Calculated properties

Experimentally, LaNiO3 (R-3c) has a Sommerfeld coefficient of 11.7 mJ/(mol K²) (on a single crystal). PBEsol+DMFT gives LaNiO3 [Imma] a Sommerfeld coefficient γ of 9.285 mJ/(mol K²).
PBEsol+DMFT predicts that PdCoFeV [Pmmm] has a Sommerfeld coefficient γ of 27.980 mJ/(mol K²).
PBEsol+DMFT gives the (110) surface of FeSi2 [Fm-3m] (7.6 Å film) a Sommerfeld coefficient γ of 6.360 mJ/(mol K²).
PBEsol+DMFT predicts that Ir2RuZr [P4/mmm] has a Sommerfeld coefficient γ of 11.544 mJ/(mol K²).
PBEsol+DMFT predicts that FeCaC [P4/nmm] has a Sommerfeld coefficient γ of 3.957 mJ/(mol K²).
PBEsol+DMFT predicts that a (10-11)-oriented surface of Ni3Pd2 [R-3m] (4.5 Å thin film) has a Sommerfeld coefficient γ of 106.65 mJ/(mol K²).
PBEsol+DMFT gives B11 AuTi a Sommerfeld coefficient γ of 2.940 mJ/(mol K²).
PBEsol+DMFT gives Ga2Cu4PtNi5 [C2/m] a Sommerfeld coefficient γ of 21.02 mJ/(mol K²).
PBEsol+DMFT predicts that GaZnCoAg [F-43m] (lattice parameters set to IrCoZnGa values) has a Sommerfeld coefficient γ of 10.008 mJ/(mol K²).
PBEsol+DMFT predicts that Co7Ti [Fm-3m] (-0.75% (001) biaxial strain) has a Sommerfeld coefficient γ of 47.488 mJ/(mol K²).
PBEsol+DMFT gives Mo5Sc [C2/m] (at a pressure of 6 GPa) a Sommerfeld coefficient γ of 9.882 mJ/(mol K²).
PBEsol+DMFT predicts that NbTaHf2Ge2 [P-4m2] has a Sommerfeld coefficient γ of 5.526 mJ/(mol K²).
PBEsol+DMFT gives AgCuNi12Zn2 [Cmmm] a Sommerfeld coefficient γ of 183.8 mJ/(mol K²).
PBEsol+DMFT gives Pt5TiP [P4/mmm] a Sommerfeld coefficient γ of 11.081 mJ/(mol K²).
PBEsol+DMFT predicts that Pt2SnNbS8 [P2/m] has a Sommerfeld coefficient γ of 10.14 mJ/(mol K²).
PBEsol+DMFT predicts that SmRh3B [Pm-3m] has a Sommerfeld coefficient γ of 10.970 mJ/(mol K²).
PBEsol+DMFT predicts that Al3Cu2NiZrSc2 [Amm2] has a Sommerfeld coefficient γ of 11.691 mJ/(mol K²).
PBEsol+DMFT gives Mg2CrN3 [C2/c] (on the lattice of Mg2WN3) a Sommerfeld coefficient γ of 50.082 mJ/(mol K²).
PBEsol+DMFT predicts that Al3Mn [P42/mnm] has a Sommerfeld coefficient γ of 16.972 mJ/(mol K²).
PBEsol+DMFT gives InPd [R-3m] a Sommerfeld coefficient γ of 1.862 mJ/(mol K²).
PBEsol+DMFT gives PtNiFe6N2 [P4/mmm] (ordered, space group P4/mmm, 33% unlike pairs) a Sommerfeld coefficient γ of 201.8 mJ/(mol K²).
PBEsol+DMFT predicts that MoSn3S2Se6 [P3m1] has a Sommerfeld coefficient γ of 9.98 mJ/(mol K²).
PBEsol+DMFT gives Re5Fe [Cmmm] (on the lattice of Mn5Fe) a Sommerfeld coefficient γ of 15.924 mJ/(mol K²).
PBEsol+DMFT predicts that TaMoN [P4/nmm] has a Sommerfeld coefficient γ of 1.779 mJ/(mol K²).